Simulation summary

tetragonal CaScTiIr2 (No. 119) was studied in DFT (r2SCAN), where its B_0 equals 119 GPa.
Within DFT (r2SCAN), rhombohedral LiSnTe2 (No. 166) is found to have a B_0 of 35 GPa.
Within DFT (r2SCAN), monoclinic Nb5MoNiCuB6 (No. 8) is found to have a B_0 of 268 GPa.
Within DFT (r2SCAN), gamma0-Li2ZnSiO4 is found to have a B_0 of 99 GPa.
Within DFT (r2SCAN), AuIn (P63/mmc) is found to have a B_0 of 86 GPa.
tetragonal Ba2Au4ZnGe3 (No. 115) was studied in DFT (r2SCAN), where its B_0 equals 73 GPa.
Within DFT (r2SCAN), Ti4MoBi (C2/m) is found to have a B_0 of 130 GPa.
rhombohedral Mg2MnHfO6 (No. 146) was studied in r2SCAN+U, where its B_0 equals 192 GPa.
Within DFT (r2SCAN), double perovskite Sr2ZnUO6 is found to have a B_0 of 127 GPa.
Within DFT (r2SCAN), tetragonal CmSi2 (No. 141) is found to have a B_0 of 88 GPa.
Within vdW-DF-cx, rock-salt YSb is found to have a B_0 of 66 GPa. In the lab, it shows a bulk modulus of 58 GPa (synchrotron powder X-ray diffraction under pressure).
Within r2SCAN+rVV10, triclinic C12H22Br2MgN10O6 (No. 2) is found to have a B_0 of 17 GPa.